Calculated properties

Yb2Ni12As7 (P-6) | r²SCAN | shear modulus μ: 46.2 GPa | elastic modulus (E): 126 GPa | Poisson's ratio ν: 0.36 | theoretical density: 9.23 g cm⁻³ | B: 151 GPa | universal anisotropy index A^U: 0.18 [lab value: bulk modulus 111.3 GPa (powder, synchrotron XRD in a diamond anvil cell)]
Sr5Ga5Bi (P-6m2) | r²SCAN | strontium 4d density of states at the Fermi energy per eV per strontium atom: 0.12 | gallium 4s density of states at the Fermi energy per eV per gallium atom: 0.014 | gallium 4p density of states at the Fermi energy per eV per gallium atom: 0.11 | bismuth 6s density of states at the Fermi energy per eV per bismuth atom: 0.034 | bismuth 6p density of states at the Fermi energy per eV per bismuth atom: 0.037